Simulation summary

In3Rh2Ca2 (space group C2/m); DFT-r2SCAN; bulk elastic modulus: 72 GPa
MoZrBa2O6 (space group I4/mmm); r2SCAN+U; bulk elastic modulus: 169 GPa
PdSe6Br2 (space group P-1), at 300 K; r2SCAN+rVV10; cubic anharmonic force as a percentage of the harmonic force at classical thermal displacements: 19; percent of heat-carrying phonon scattering due to four-phonon processes: 11; tunnelling contribution as a percentage of thermal conductivity: 6
I4_1/amd Sn(110) grown on Pnma TiB(101), coincidence cell 3; r2SCAN+rVV10; work of separation W_sep: 3.07 J m-2; shortest nearest-neighbor distance across the interface: 2.65 Å; work function difference (film minus the substrate): 0.650 eV
Mg4Li3NaSb4O16 (space group C2); a hybrid's calculation of manganese's light (HSE06 ΔSCF on r2SCAN+U's structure, scaled to measurement); E_em(Mn²⁺): 2.46 eV
A-type La2O3, C on the La site; DFT-r2SCAN (remark: C_La can rearrange into a lower defect); metastable donor level (+/0) above E_v: 3.94 eV; metastable acceptor level (0/−) above E_v: 2.51 eV; metastable double acceptor level (−/2−) above E_v: 3.41 eV
Cs8Sb2S (space group Immm); r2SCAN+rVV10; Cs–S nearest-neighbor distance: 3.41 Å; closest Cs–Cs contact distance: 3.78 Å; Cs–Sb nearest-neighbor distance: 3.87 Å
C4H5AgN2 (space group P2_1/c); r2SCAN+rVV10; ΔE_f: -0.01 eV/atom
double perovskite SnMgLa2O6; a photodiode's simulation (drift-diffusion, with HSE06's gap and AMSET on r2SCAN's bands) (remark: for evenly absorbed light, since the calculation absorbs none); photodiode 3 dB bandwidth: 2.6929 GHz; saturation photocurrent density: 1754.7 A/cm²
Al2In2Sc3N7 (space group R-3m); PET-OMat-S (machine-learned potential); lowest Γ-point phonon frequency excluding acoustic modes (imaginary reported as negative): 71.70 cm^-1
Y5Ir2In (space group I4/mcm); DFT-r2SCAN; modulus of rigidity: 24.3 GPa; Young's modulus: 64.9 GPa; Poisson's ratio ν: 0.33; crystal density: 7.63 g cm⁻³; B: 64.6 GPa; A_U: 0.35
triclinic TlSbS2; HSEsol; calculated direct band gap: 1.82 eV; vs experimental value: smallest direct gap 1.69 eV (300 K, reflectivity)